First-principles data

At the DFT (r2SCAN) level, Li2BaP2 in I4/mmm shows a calculated Eg^dir of 0.61 eV.
At the hybrid DFT (HSE06) level, AgAuS in P2_1 shows a calculated band-gap energy of 2.09 eV.
At the DFT-PBE level, ordered Zn0.5Cd0.5Ni2O4 in I-4m2 shows a magnetic moment per atom of 0.29 μB/atom.
At the DFT-PBEsol level, antiperovskite Ca3NSb shows a B0 of 63 GPa.
At the DFT (r2SCAN) level, MnRh3P in P4/nmm shows a transport spin polarisation Pt (negative for minority spin) of 0.0 %, a minimum plasma frequency over all directions of 1.12 eV, a largest principal plasma frequency of 4.34 eV, a resistivity–MFP product of 15.3 10⁻¹⁶ Ω m², a ρ0λ along the optimal transport axis of 10.7 10⁻¹⁶ Ω m² and a ρ0λ along the worst transport axis of 101.3 10⁻¹⁶ Ω m².
According to PET-OMAD-S (machine-learned potential), LiPdAl2 in Fm-3m has a Hill shear modulus of 45.42 GPa, a Hill-averaged Young's modulus of 118.8 GPa, an elastic constant C11 of 123.4 GPa, an elastic constant C12 of 92.32 GPa, an elastic constant C44 of 89.63 GPa and a Poisson's ratio (Voigt–Reuss–Hill average) of 0.307.
At the DFT-PBEsol level, Nowotny–Juza LiZnN shows a calculated smallest valence-to-conduction band gap at the same k-point of 0.718 eV. In the lab, it shows a band gap of 1.98 eV (photoacoustic spectroscopy).
According to DFT (r2SCAN), MgIn in Pm-3m has an enthalpy of formation of -0.10 eV atom⁻¹.
According to DFT (r2SCAN), ordered Cs0.2K0.8Br in Pmma has a calculated Eg^dir of 4.32 eV.
At the PBEsol with the coupling to phonons level, HgPb2 in I4/mmm shows an electronic heat capacity coefficient γel of 6.03 mJ/(mol K²).
At the r2SCAN+rVV10 level, Rb3HgF5 in C2/c shows a volume per atom of 19.1 Å³/atom.
At the DFT (r2SCAN) level, scotlandite (PbSO3) shows a Fröhlich polaron coupling constant αe of conduction-band electrons of 3.74, an Eb of the large electron polaron of 141.8 meV, a hole Fröhlich coupling constant α of 6.75, a ⟨ħω_LO⟩ of 36 meV, a high-frequency relative permittivity used in polaron modelling of 4.17 and a static dielectric constant used in the polaron calculation of 35.0.
According to DFT (r2SCAN), Mn4Co3Ir5Ga4 in P-43m has a magnetic moment per atom of 0.00 μB/atom.
According to r2SCAN+D4, Nb2O4BrF in Cm has a magnetic moment per atom of 0.00 μB/atom.
At the DFT (r2SCAN) level, RbPaO3 in Pm-3m shows a calculated Eg^dir of 3.58 eV.
At the HSE06@PBE level, a W_Te⁰ center in WTeO6 in R-3 (biaxially strained by +1% in the (0001) plane (ordered-cell indices), supercell of 32 atoms) shows a calculated widest gap in the density of states around EF of 3.004 eV and a calculated HOMO-LUMO gap of 3.004 eV.
At the r2SCAN+rVV10 level, TlH2SCl in Pmma shows a crystal density of 3.97 g/cc, an energy above the convex hull of competing phases of 51 meV per atom and a cohesive energy (E_coh) of 2.82 eV atom⁻¹.
At the DFT-PBEsol level, NiPtCuGa in P4/nmm shows a magnetic moment per atom of 0.00 μB/atom.
At the DFT (LDA) level, a 2D sheet of SnSSe in Cm (2-layer) shows a hole conductivity effective mass (directional harmonic mean) of 0.419 m_e.
At the DFT-PBEsol level, rhombohedral LaOF in R-3m shows a lowest optical-branch frequency at the BZ center (negative for an imaginary mode) of 101.7 cm⁻¹, a lattice thermal conductivity (κxx + κyy + κzz)/3 at 300 K of 6.899 W/m·K, a 300 K lattice thermal conductivity (LTC) transverse to the c axis of 8.024 W/m·K, a c-axis κ_lat at 300 K of 4.652 W/m·K and an isotopically pure lattice thermal conductivity κ_pure at 300 K, averaged over x, y and z of 6.900 W/m·K.
At the HSE06+D3 level, ordered TlI0.75Br0.25 in Pm-3m shows a magnetic moment per atom of 0.00 μB/atom.
According to DFT (r2SCAN), Ruddlesden–Popper Sr3Fe2O5F2 has a highest spin moment of any atom of 3.900 μB.
According to DFT (r2SCAN), wurtz-kesterite Li2CoSnS4 has a crystal density of 3.13 g/cc, an energy above the convex hull of competing phases of -3 meV per atom and a cohesive energy (E_coh) of 3.79 eV atom⁻¹. As measured, Li2CoSnS4 (Pc) has a density of 3.139 g/cm³ (monoclinic, calculated from X-ray cell).
According to DFT (r2SCAN), Y2Pt3Zn14 in R-3m has a crystal density of 9.26 g/cc, a cohesive energy (E_coh) of 2.90 eV atom⁻¹ and a DOS(EF) of 0.36 per eV per atom.